Crystal	Space group	System	Functional	Remark	Result	experiment
BaSb2B4O12	C2/c, No. 15	at 300 K	DFT-r2SCAN	-	κ_L along a in a single 100 nm grain 2.7 W/mK; phonon thermal conductivity in the b direction inside one 100 nm grain 1.7 W/mK; lattice thermal conductivity along the c axis within a single 100 nm grain 2.0 W/mK	-
Y2Pd3Ga5	Ibam, No. 72	-	DFT-r2SCAN	-	EFG V_zz (Y) 3.41 ×10²¹ V/m²; η of the EFG at Y 0.17	-
V2W3Mo3	Immm, No. 71	-	DFT-r2SCAN	-	EFG V_zz (V) -0.75 ×10²¹ V/m²; η of the EFG at V 0.24; absolute value of the nuclear quadrupole coupling constant of vanadium 0.941 MHz; position of the highest-frequency peak in the vanadium NQR spectrum 0.201 MHz	-
BeCdZn2Te4	Cm	-	DFT-PBEsol	-	atomic volume 28 Å³ per atom	-
Bi2SO5	Cm, No. 8	at 5 GPa	PBEsol+D3	-	calculated bandgap 1.9 eV	-
Lu2WO6	P2/c, No. 13	-	DFT-r2SCAN	-	single-crystal elastic constant C44 89.4 GPa; single-crystal elastic constant C55 97.0 GPa; single-crystal elastic constant C66 65.2 GPa; single-crystal elastic constant C15 -6.2 GPa; single-crystal elastic constant C25 -10.8 GPa; single-crystal elastic constant C35 -28.7 GPa	-
CrCo5Al4	P4/mmm, No. 123	-	DFT-r2SCAN	-	mean atoms-in-molecules (AIM) basin volume for Cr 10.0 Å³; mean atoms-in-molecules (AIM) basin volume for Co 16.7 Å³; mean atoms-in-molecules (AIM) basin volume for Al 5.1 Å³	-
PrTeCl	P4/nmm, No. 129	-	r2SCAN+rVV10 and r2SCAN	-	Fröhlich coupling constant α for electrons 0.955; polaron binding energy E_pol (electron) 22 meV; electron polaron mass 0.46 m_e; valence-band Fröhlich constant 1.07; polaron binding energy for holes 26 meV; hole polaron effective mass 0.53 m_e	-
MgZn3STe3	Pm	-	DFT-PBEsol	-	bulk modulus K 49 GPa	-
Ti5N2(21-1)	C2/c, No. 15	-	DFT-r2SCAN	-	surface energy γ 2.4 J/m2	-
BaSrCuO2Se	I4/mmm, No. 139	+1.5% biaxial strain in the (001) plane	PET-MAD-S 1.6 (machine-learned potential)	-	minimum optical phonon frequency ω_min at the Γ point (imaginary modes negative) 79.76 cm^-1	-
ThNi2H2	P6/mmm, No. 191	-	PBEsol + SOC	-	ρ_a(300 K) 23 μΩ-cm; electrical resistivity along the c axis at 300 K 11 μΩ-cm	-
Ba8Sc3HfTa4O24	Pm-3m, No. 221	-	DFT-r2SCAN	-	formation energy per atom -3.5 eV/atom	-
GeWTe3	P-1, No. 2	-	r2SCAN+rVV10	-	calculated density 7.66 g/cm³; energy relative to the most stable decomposition products 10 meV per atom; E_coh 4.08 eV/atom; total DOS at the Fermi energy 0.07 per eV per atom	-
Ba4TiRu3O12	R-3m, No. 166	-	DFT-r2SCAN	-	total magnetic moment per atom 0.2 Bohr magnetons per atom	-
Zr4NiGe	I422, No. 97	-	DFT-r2SCAN	-	absolute value of the nuclear quadrupole coupling constant of nickel 7.17 MHz; position of the highest-frequency peak in the nickel NQR spectrum 3.58 MHz; EFG V_zz (Ge) 9.50 ×10²¹ V/m²; η of the EFG at Ge 0.00; absolute value of the nuclear quadrupole coupling constant of germanium 45.0 MHz; position of the highest-frequency peak in the germanium NQR spectrum 7.50 MHz	-
Au2AgInSb	P3m1, No. 156	-	PET-OMat-S (machine-learned potential)	without LO-TO splitting	highest optical phonon frequency at Γ 116 cm^-1	-
PbI2/ZrNI bilayer	-	-	r2SCAN+rVV10	-	E_b 10.94 meV/Å²; interlayer distance d 3.802 angstrom	-
K2MnGeF6	R-3, No. 148	-	r2SCAN+U	-	energy above hull (E_hull) 152 meV per atom; calculated density 3.41 g/cm³	-
C26H24N2O6	P-1, No. 2	-	r2SCAN+rVV10	-	m_h* (3° from b) 25 m_e	-
MgBe2Te3(100)	Cmc2_1, No. 36	-	DFT-r2SCAN	-	E_vac − E_VBM 6.0 eV	-
SrMg2P2(10-12)	P-3m1, No. 164	terminated by P over Mg	DFT-r2SCAN	-	surface energy γ 0.9 J/m2	-
LaGaOSe2	Pbcm, No. 57	-	MACE-MPA-0 (machine-learned potential)	-	modulus of rigidity (Hill average) 30.99 GPa; E_Hill 80.60 GPa; highest phonon frequency at q = 0 for the cell used in the calculation 621.8 cm^-1; Poisson's ratio (Voigt–Reuss–Hill average) 0.300; polycrystalline longitudinal sound velocity 4.207 km s⁻¹; transverse wave speed c_T in a polycrystalline solid 2.247 km s⁻¹	-
Sr2ZnGa2	C2/m, No. 12	-	DFT-r2SCAN	-	zinc 3d occupation number per atom 10; occupied Zn 3d band center relative to the Fermi level -7.31 eV; gallium 4s occupation number per atom 1.5; occupied Ga 4s band center relative to the Fermi level -6.02 eV; gallium 4p occupation number per atom 3.1; occupied Ga 4p band center relative to the Fermi level -1.69 eV	-
spinel MgAl2Se4	-	-	DFT-PBEsol	-	calculated min. direct gap 1.776 eV	-
α-PdBi2	-	-	DFT-r2SCAN	-	maximum phonon energy 20 meV	-
Ti2TaMo2	R-3m, No. 166	-	DFT-r2SCAN	-	total magnetic moment per atom 0.1 Bohr magnetons per atom	-
LiScIrSb	F-43m	-	DFT-PBEsol	-	calculated min. direct gap 1.103 eV	-
KScSiO4	Pnma, No. 62	-	DFT-r2SCAN	-	atomic volume 13 Å³ per atom	-
6H-carborundum	-	-	TM	-	atomic volume 10 Å³ per atom	volume 10.36 Å³/atom (6-layer polytype, diffraction)
RbHoCdBr6	P-31c	-	DFT-HSE06	4f levels left out	calculated E_g (direct) 4.68 eV	-
trilithium diindium tris(phosphate)	R-3, No. 148	electrons	r2SCAN + SOC	-	maximum S²σ/τ at 300 K 3.1 ×10¹⁰ W/(m K² s); maximum S²σ/τ at 600 K 8.5 ×10¹⁰ W/(m K² s); maximum S²σ/τ at 900 K 15 ×10¹⁰ W/(m K² s)	-